Simulation summary

Ca-La-Au compound CaLa<sub>2</sub>Au<sub>8</sub> [C2/m, monoclinic]
functional: r2SCAN
remark: metallic, and in good metals electrons carry most of the heat
bulk over shear modulus: 5.72
longitudinal sound speed: 2.90 km/s
transverse sound speed: 1.09 km/s
mean sound speed: 1.24 km/s
Debye temperature: 130 K
minimum lattice thermal conductivity: 0.35 W/(m K)

barium iron oxide Ba<sub>2</sub>FeO<sub>4</sub> [P2<sub>1</sub>/c, monoclinic]
functional: r2SCAN+U
bulk modulus: 66 GPa

Ni-Cu-Al compound NiCu<sub>5</sub>Al<sub>4</sub> [P3m1, trigonal], silicon replacing aluminum (site 1 of 4), dopant: Si, 25%
functional: PBEsol
density of states within about 0.4 eV of the Fermi level: 0.468 states/eV per atom
spin polarisation near the Fermi level: -9.12 %

Ta3NbMn4 [Pmmm]
functional: r2SCAN
states at the Fermi level: 0.23 per eV per atom

rhombohedral molybdenum disulfide, at T = 600 K
functional: r2SCAN+rVV10
cubic forces at classical thermal displacements percent of harmonic: 16
four phonon percent of heat carrying phonons scattering: 4
tunnelling percent of conductivity: 0.00

SrLaAsTe [R3m, rhombohedral]
functional: r2SCAN+rVV10 and r2SCAN
electron Frohlich coupling: 0.996
electron polaron binding: 23 meV
electron polaron mass: 0.45 m_e
hole Frohlich coupling: 1.10
hole polaron binding: 26 meV
hole polaron mass: 0.66 m_e

francium thallium fluoride FrTlF<sub>2</sub> [C2/m, monoclinic]
functional: r2SCAN
electron mass (along b): 0.51 m_e
electron mass (along a): 0.63 m_e
electron mass (normal to the ab plane): 0.89 m_e

Ca2NiCoSi4O12 [C2], at 300 K
functional: r2SCAN+U
lattice thermal conductivity: 7.3 W/(m K)
isotopically pure lattice thermal conductivity: 7.3 W/(m K)
lattice thermal conductivity in 100 nm grains: 5.3 W/(m K)
lattice thermal diffusivity: 2.9 mm²/s
isochoric heat capacity: 2.54 MJ/(m³ K)
heat capacity weighted anharmonic linewidth percent of frequency: 1.4

copper tantalum niobium sulfide Cu<sub>6</sub>TaNbS<sub>8</sub> [P-4m2, tetragonal], at T = 300 K
functional: r2SCAN
cubic forces at classical thermal displacements percent of harmonic: 18
four phonon percent of heat carrying phonons scattering: 10
tunnelling percent of conductivity: 3

L12 Mn<sub>3</sub>Ge [Pm-3m, cubic], ε_[001] = -2.4%, uniaxial
functional: LDA
net moment: 1.67 μB/atom
measured: unstrained Mn3Ge (D0_22, I4/mmm): saturation moment per atom 0.23 μB (298 K, composition Mn3.4Ge)

BaB<sub>2</sub>S<sub>6</sub> [Cmce, orthorhombic]
functional: r2SCAN
mean Bader charge (Ba): 1.56 e
mean Bader charge (B): 1.65 e
mean Bader charge (S): -0.81 e

lutetium cobalt phosphide LuCo<sub>3</sub>P<sub>2</sub> [Pmmn, orthorhombic]
functional: r2SCAN
states at the Fermi level per eV per atom of its element (Lu 5d): 0.47
states at the Fermi level per eV per atom of its element (Lu 4f): 0.005
states at the Fermi level per eV per atom of its element (Co 3d): 0.54
states at the Fermi level per eV per atom of its element (P 3p): 0.17

In-Ga-Sn compound InGa<sub>6</sub>Sn [Amm2, orthorhombic]
functional: r2SCAN
states at Fermi level with spin-orbit coupling: 0.39 per eV per atom

VO(SeO<sub>3</sub>)·H<sub>2</sub>O [P-1, triclinic]
functional: r2SCAN+U+rVV10
energy above hull: 8 meV/atom
density: 3.66 g/cm³
measured: VOSeO3(H2O) (triclinic): density 3.506 g/cm³

cubic Nb (111) on a hexagonal SrIn<sub>2</sub>P<sub>2</sub> (0001) substrate
functional: r2SCAN+rVV10
remark: this method failed a lab check: work of separation
work of separation: 2.46 J/m²

fcc platinum, +0.75% (111) biaxial strain
functional: LDA (VWN)
density of states within about 0.2 eV of the Fermi level: 1.833 states/eV per atom
mean Fermi velocity: 4.200 10⁵ m/s
Drude plasma energy (mean over directions): 8.753 eV
Drude plasma energy (in the basal plane): 8.650 eV
Drude plasma energy (along c): 8.956 eV
resistivity times mean free path, ρλ (mean over directions): 3.526 10⁻¹⁶ Ω m²
measured: unstrained Pt (Fm-3m): plasma energy 5.15 eV (Drude fit by eye to infrared optical constants), plasma energy 5.1 eV; unstrained Pt (fcc, Fm-3m): plasma energy 5.15 eV (optical)

Rh-Pd-Al compound RhPd<sub>2</sub>Al<sub>4</sub> [Cmmm, orthorhombic]
functional: r2SCAN
unscreened plasma energy of free electrons: 5.49 eV
least unscreened plasma energy over polarisations: 4.98 eV
lowest plasmon: 17.87 eV
plasmonic quality −ε1/ε2 at 633 nm: 0.51
sunlight absorbed by an opaque piece: 38 %
daylight through a 10 nm film: 37 %

cadmium beryllium oxide CdBeO<sub>2</sub> [I-42d, tetragonal], at T = 600 K
functional: r2SCAN
lattice thermal conductivity: 4.3 W/(m K)
isotopically pure lattice thermal conductivity: 4.4 W/(m K)
lattice thermal conductivity in 100 nm grains: 3.2 W/(m K)
lattice thermal diffusivity: 1.2 mm²/s
isochoric heat capacity: 3.60 MJ/(m³ K)
heat capacity weighted anharmonic linewidth percent of frequency: 4.0

indium gallium nitride InGa<sub>5</sub>N<sub>4</sub> [P-4m2, tetragonal]
functional: r2SCAN
density: 6.38 g/cm³
energy above competing phases: 175 meV/atom
cohesive energy: 3.92 eV/atom
states at Fermi level: 0.15 per eV per atom

rubidium yttrium plutonium oxide Rb<sub>2</sub>YPuO<sub>6</sub> [Fm-3m, cubic]
functional: r2SCAN
net moment: 0.00 μB/atom

Cmc21 ZrGeTe4(010) on Fd-3m Si(100), fit 2
functional: r2SCAN+rVV10
shortest distance across: 2.53 Å

Zr-Au-In compound ZrAuIn [P-62m, hexagonal], (10-10) facet, 6.2-Å-thick slab
functional: r2SCAN+SOC
work function: 3.98 eV

Fr2KMo3F12 [R-3m]
functional: r2SCAN+U
effective density of valence states at 300 K: 4e+20 per cm³
distance to the next valence band of its spin: 0.25 eV
distance to the valence top of the other spin: 0.32 eV

magnesium metaborate (MgB<sub>2</sub>O<sub>4</sub>) [C2/c, monoclinic]
functional: r2SCAN
quadrupole coupling size (B): 0.543 MHz
highest NQR line (B): 0.284 MHz

K<sub>2</sub>Mg<sub>3</sub>SiAs<sub>4</sub> [C222, orthorhombic]
functional: r2SCAN+rVV10
hole mass (along b): 0.42 m_e
hole mass (along a): 0.89 m_e
hole mass (along c): 1.6 m_e

Y-Sc-Ni compound YSc<sub>4</sub>Ni<sub>5</sub> [P4/mmm, tetragonal]
functional: r2SCAN
volume: 16.2 Å³/atom

CoNb<sub>4</sub>C<sub>2</sub>S<sub>4</sub> [P2/m, monoclinic]
functional: r2SCAN
shear modulus: 87.4 GPa
Young's modulus: 215 GPa
Poisson ratio: 0.23
density: 6.00 g/cm³
hydrostatic bulk modulus: 128 GPa
universal anisotropy index: 0.36

cubic Ge (111) covered by trigonal Ge<sub>2</sub>As<sub>2</sub>Te<sub>5</sub> (0001)
functional: r2SCAN+rVV10 with HSE06 band edges
valence offset (film less substrate): -0.242 eV
conduction offset (film less substrate): -0.461 eV

pyrite-type palladium pernitride
functional: r2SCAN
states at the Fermi level per eV per atom of its element (Pd 4d): 0.059
states at the Fermi level per eV per atom of its element (N 2p): 0.021

lanthanum copper silicide La<sub>3</sub>Cu<sub>2</sub>Si<sub>4</sub> [C2/m, monoclinic]
functional: r2SCAN
mean interband ε2 from 800 to 2500 nm: 30

holmium oxysulfide (Ho<sub>2</sub>O<sub>2</sub>S) [P-3m1, trigonal]
functional: r2SCAN
strongest Raman line: 107 cm-1
mean electronic permittivity: 4.75

hafnium palladium aluminum silicide Hf<sub>3</sub>PdAl<sub>3</sub>Si<sub>2</sub> [P-62m, hexagonal]
functional: r2SCAN
nearest neighbours (Pd–Al): 2.54 Å
nearest neighbours (Al–Si): 2.55 Å
nearest neighbours (Hf–Si): 2.78 Å